crystal; space group; system; theory; remark; result; experiment
Ti₄SiN₃; P6₃/mmc, No. 194; -; PBEsol+DMFT at 600 K; -; relative DMFT spectral weight of the magnetic ions at the poorer gap edge (taken as 0 for no gap or a gap set by a wide band) 0.00 %; -
WIr₁₂In₃B₂; P4̄m2, No. 115; -; DFT (r2SCAN); -; "shear modulus G 135 GPa; Young's modulus E 350 GPa"; -
Ca₄MnF₁₀; R3̄m, No. 166; (101̄1) surface, top layer F, then F, Ca, F, Ca, F, F and Mn, from the bulk band edges; hybrid DFT (HSE06); -; VBM depth below vacuum 8.27 eV; -
Rb₂MoO₄; C2/m, No. 12; -; DFT (r2SCAN); without LO-TO splitting; highest optical phonon frequency at Γ 906 1/cm; -
Ca₂Rh₂Sn; Immm, No. 71; -; DFT (r2SCAN); -; heat of formation -0.63 eV/atom; -
tetragonal InTe; -; -; DFT (r2SCAN); -; theoretical band gap 0.19 eV; band gap 0.4 eV (tetragonal TlSe-type, 77 K, scanning tunnelling spectroscopy)
Ca₅MnP₄; Cm, No. 8; -; DFT (r2SCAN); -; "calcium phonon band centre 173 1/cm; manganese phonon band centre 161 1/cm; phosphorus phonon band centre 220 1/cm"; -
La₃Pt₈Sb; R3m, No. 160; -; DFT (r2SCAN); -; avg. Im ε_inter for λ from 800 to 2500 nm 36; -
LaY₂Al; P4/mmm, No. 123; -; DFT (r2SCAN); -; net spin moment 0.00 μ_B/atom; -
ordered Hg₀.₅Cd₀.₅Se; P3m1, No. 156; -; r2SCAN+SOC; The undoped crystal's own electrons and holes change the coefficient by 10 μV/K or more up to 10¹⁹ per cm³ at 300 K, up to 10¹⁹ at 600 K and up to 10²⁰ at 900 K, and the second set's often at heavier doping and lower temperature too. Those values, of which some even have their sign reversed, hang on the gap, and on giving electrons and holes the same relaxation time. r2SCAN usually makes a gap too narrow. HSE06 gives these bands a gap of 0.47 eV; "300 K thermoelectric power (TEP) without doping -118 μV K⁻¹; 600 K thermoelectric power (TEP) without doping -100 μV K⁻¹; 900 K thermoelectric power (TEP) without doping -91 μV K⁻¹"; -
LaMnRuGe2; I-4m2; -; DFT (r2SCAN); -; "lanthanum site moment -0.09 μ_B; manganese site moment 3.37 μ_B; ruthenium site moment -0.22 μ_B; germanium site moment -0.07 μ_B"; -
fcc Al (111)/hexagonal AuSn (0001); -; -; r2SCAN+rVV10; -; shortest distance across the interface 2.48 Å; -